Simulation summary

1. SrBaAsI [R3m, No. 160]: HSE06 (remark: without LO-TO splitting) top zone-centre optical mode 146 1/cm
2. Al5Co2 [P63/mmc, No. 194]: B3LYP Debye temperature TD 612 K [lab value: Debye temperature 601 K (single crystal, calorimetric, relaxation calorimetry)]
3. VMnNaSe3 [P21/m, No. 11]: r²SCAN shifted to the HSE06 gap long-wavelength index of refraction 3.13, electronic part of the relative permittivity (εel) 9.81, refractive index at 589 nm 2.92, Δn (long-wavelength limit) 0.703, Δn(589 nm) 0.384, direct-transition absorption onset at α = 1 × 10⁴ cm⁻¹ 0.72 eV
4. Li2NiTiO4 [P2/m]: r²SCAN+U shifted to the HSE06 gap RI at 589 nm (35° from the c axis) 2.01, refractive index at 589 nm for light polarized along b 2.17, 589 nm refractive index along an indicatrix axis inclined at 17° to a 2.27
5. Pd3V2Nb [P4/mmm, No. 123]: SCAN heat of formation -0.28 eV/atom
6. P-3m1 Ge2As2Te5(0001) on R-3m Bi2Se3(0001): r²SCAN+rVV10 W_sep 0.329 J m-2, shortest nearest-neighbor distance across the interface 3.74 Å, interface dipole barrier -0.171 eV
7. K2Sb4O11 [C2/m, No. 12]: r2SCAN phonon free energy at 50 K 68 meV/atom, phonon free energy at 100 K 65 meV/atom, phonon free energy at 200 K 54 meV/atom, phonon free energy at 298 K 35 meV/atom, phonon free energy at 600 K -57 meV/atom, phonon free energy at 1000 K -234 meV/atom
8. C10H10V [P21/c, No. 14]: r²SCAN+rVV10 V 3d PDOS per atom integrated over occupied states 3.7, occupied V 3d band center relative to the valence band maximum -0.71 eV, C 2p PDOS per atom integrated over occupied states 3.1, occupied C 2p band center relative to the valence band maximum -5.88 eV, H 1s PDOS per atom integrated over occupied states 0.7, occupied H 1s band center relative to the valence band maximum -7.35 eV